DFT results

Crystal & Space group & Case & experiment & Theory & Remark & Result \\
\hline
GeSbTe$_3$ & R$\bar{3}$, rhombohedral & absolute temperature 600 K & - & r2SCAN+rVV10 & - & lattice thermal conductivity (k$_L$) 0.90 W/(m K); isotopically pure κ$_{ph}$ 0.91 W/(m K); κ$_{lat}$ (grain size 100 nm) 0.74 W/(m K); phonon thermal diffusivity 0.72 mm²/s; heat capacity at constant volume (C$_v$) 1.26 MJ/(m³ K); heat-capacity-weighted anharmonic linewidth-to-frequency ratio in percent 5.3 \\
zinc vanadium oxide (ZnV$_3$O$_8$) & Iba2, orthorhombic & absolute temperature 600 K & - & r2SCAN+U & - & a-axis lattice thermal conductivity 1.4 W/(m K); lattice thermal conductivity κ$_l$ in the b direction 1.5 W/(m K); c-axis lattice thermal conductivity 1.6 W/(m K) \\
calcium rhodium boride (CaRh$_2$B$_2$) & Fddd, orthorhombic & absolute temperature 600 K & - & DFT (r2SCAN) & metallic, and in good metals electrons carry most of the heat; by r2SCAN, their part is 19 W/(m K) at 300 K; the lattice part leaves out scattering by electrons, so may be too high & lattice thermal conductivity (k$_L$) 6.6 W/(m K); isotopically pure κ$_{ph}$ 6.7 W/(m K); κ$_{lat}$ (grain size 100 nm) 4.9 W/(m K); phonon thermal diffusivity 2.4 mm²/s; heat capacity at constant volume (C$_v$) 2.71 MJ/(m³ K); heat-capacity-weighted anharmonic linewidth-to-frequency ratio in percent 2.5 \\
Cs2LiRuCl6 & P-3m1 & at 300 K & - & r2SCAN+rVV10 & - & a-axis lattice thermal conductivity 0.84 W/(m K); lattice thermal conductivity κ$_l$ in the b direction 0.84 W/(m K); c-axis lattice thermal conductivity 1.3 W/(m K) \\
ZnNiFe4O8 & R3m & at 600 K & - & r2SCAN+U & - & a-axis lattice thermal conductivity 3.3 W/(m K); lattice thermal conductivity κ$_l$ in the b direction 3.3 W/(m K); c-axis lattice thermal conductivity 2.3 W/(m K) \\
chromium sulfide bromide & Pmmn, orthorhombic & absolute temperature 300 K & - & r2SCAN+rVV10 & - & lattice thermal conductivity (k$_L$) 10 W/(m K); isotopically pure κ$_{ph}$ 11 W/(m K); κ$_{lat}$ (grain size 100 nm) 7.0 W/(m K); phonon thermal diffusivity 6.1 mm²/s; heat capacity at constant volume (C$_v$) 1.69 MJ/(m³ K); heat-capacity-weighted anharmonic linewidth-to-frequency ratio in percent 0.73 \\
Yb$_2$O$_2$(CN$_2$) & P$\bar{3}$m1, trigonal & absolute temperature 600 K & - & DFT (r2SCAN) & - & a-axis lattice thermal conductivity 4.4 W/(m K); lattice thermal conductivity κ$_l$ in the b direction 4.4 W/(m K); c-axis lattice thermal conductivity 2.5 W/(m K) \\
KNaGeO$_3$ & Pna2$_1$, orthorhombic & absolute temperature 300 K & - & DFT (r2SCAN) & - & lattice thermal conductivity (k$_L$) 1.5 W/(m K); isotopically pure κ$_{ph}$ 1.6 W/(m K); κ$_{lat}$ (grain size 100 nm) 1.4 W/(m K); phonon thermal diffusivity 0.68 mm²/s; heat capacity at constant volume (C$_v$) 2.28 MJ/(m³ K); heat-capacity-weighted anharmonic linewidth-to-frequency ratio in percent 4.2 \\
silicon ditelluride & P2$_1$/c, monoclinic & absolute temperature 300 K & - & r2SCAN+rVV10 & - & a-axis lattice thermal conductivity 0.65 W/(m K); lattice thermal conductivity κ$_l$ in the b direction 1.6 W/(m K); c-axis lattice thermal conductivity 2.0 W/(m K) \\
barium indium phosphide (BaInP) & Pnma, orthorhombic & absolute temperature 600 K & - & r2SCAN+rVV10 & - & lattice thermal conductivity (k$_L$) 1.6 W/(m K); isotopically pure κ$_{ph}$ 1.6 W/(m K); κ$_{lat}$ (grain size 100 nm) 1.2 W/(m K); phonon thermal diffusivity 1.2 mm²/s; heat capacity at constant volume (C$_v$) 1.37 MJ/(m³ K); heat-capacity-weighted anharmonic linewidth-to-frequency ratio in percent 5.6 \\
1T-platinum disulfide & P$\bar{3}$m1, trigonal & absolute temperature 300 K & PtS2 (P-3m1): thermal conductivity = 85.6 W/(m K) (film, 4 nm, in the basal plane, 295 K, optothermal Raman) & r2SCAN+rVV10 & - & a-axis lattice thermal conductivity 130 W/(m K); lattice thermal conductivity κ$_l$ in the b direction 130 W/(m K); c-axis lattice thermal conductivity 4.4 W/(m K) \\
InGeWO$_6$ & P4$_2$nm, tetragonal & absolute temperature 600 K & - & r2SCAN+U & - & lattice thermal conductivity (k$_L$) 7.0 W/(m K); isotopically pure κ$_{ph}$ 7.0 W/(m K); κ$_{lat}$ (grain size 100 nm) 5.2 W/(m K); phonon thermal diffusivity 2.0 mm²/s; heat capacity at constant volume (C$_v$) 3.43 MJ/(m³ K); heat-capacity-weighted anharmonic linewidth-to-frequency ratio in percent 3.3 \\
Ba$_2$GeSe$_2$S$_2$ & P2$_1$/m, monoclinic & absolute temperature 600 K & - & r2SCAN+rVV10 & - & a-axis lattice thermal conductivity 0.60 W/(m K); lattice thermal conductivity κ$_l$ in the b direction 0.73 W/(m K); c-axis lattice thermal conductivity 0.71 W/(m K) \\
BaAu$_2$SiSe$_3$S & P1, triclinic & absolute temperature 600 K & - & r2SCAN+rVV10 & - & lattice thermal conductivity (k$_L$) 0.54 W/(m K); isotopically pure κ$_{ph}$ 0.54 W/(m K); κ$_{lat}$ (grain size 100 nm) 0.49 W/(m K); phonon thermal diffusivity 0.35 mm²/s; heat capacity at constant volume (C$_v$) 1.55 MJ/(m³ K); heat-capacity-weighted anharmonic linewidth-to-frequency ratio in percent 7.9 \\
CuAu$_2$PS$_4$ & P1, triclinic & absolute temperature 300 K & - & DFT (r2SCAN) & - & a-axis lattice thermal conductivity 0.63 W/(m K); lattice thermal conductivity κ$_l$ in the b direction 0.74 W/(m K); c-axis lattice thermal conductivity 0.59 W/(m K) \\
tricalcium aluminate & I4/mmm, tetragonal & absolute temperature 600 K & - & DFT (r2SCAN) & - & lattice thermal conductivity (k$_L$) 4.1 W/(m K); isotopically pure κ$_{ph}$ 4.1 W/(m K); κ$_{lat}$ (grain size 100 nm) 3.8 W/(m K); phonon thermal diffusivity 1.2 mm²/s; heat capacity at constant volume (C$_v$) 3.33 MJ/(m³ K); heat-capacity-weighted anharmonic linewidth-to-frequency ratio in percent 6.3 \\